Within LDA, 3R-WS2 [R3m, rhombohedral] (at 3 GPa) is found to have a calculated smallest direct gap of 2.040 eV. Measurements on WS2 (3R, R3m) at ambient pressure find a smallest direct gap of 2.06 eV (77 K, A exciton transition energy, exciton binding not added).
Within M06-2X, AgLi2PS4 [I-42m] (+4.5% shear strain between [100] and [001]) is found to have a calculated smallest direct gap of 6.218 eV.
orthorhombic Mg2ZnO3 [Immm, orthorhombic] was studied in vdW-DF-cx, where its calculated smallest direct gap equals 1.677 eV.
Within PBEsol, rhombohedral MgGeN2 [R3m, rhombohedral] (+3% biaxial strain in the (10-10) plane, other dimensions held) (remark: doubtful: the gap is so narrow that the bands may be crossed or inverted) is found to have a calculated smallest direct gap of 0.084 eV. Experiment gives MgGeN2 (Pna21) a band gap of 4.28 eV (film, optical transmittance).
rhombohedral SrYInSnO6 [R3, rhombohedral] was studied in GW (G0W0 from r2SCAN), where its calculated smallest direct gap equals 4.378 eV.
triclinic C18H4Cl4As4S4 [P-1, triclinic] (-3% uniaxial strain along [001]) was studied in HSE12s+SOC, where its calculated smallest direct gap equals 1.399 eV.
Rb2Li2CaZnSe4 [C222] was studied in HSE06, where its calculated smallest direct gap equals 3.309 eV.
Within r2SCAN+D3(BJ), tetragonal RbScO2 [I-42d, tetragonal] (at 3 GPa) is found to have a calculated smallest direct gap of 4.529 eV.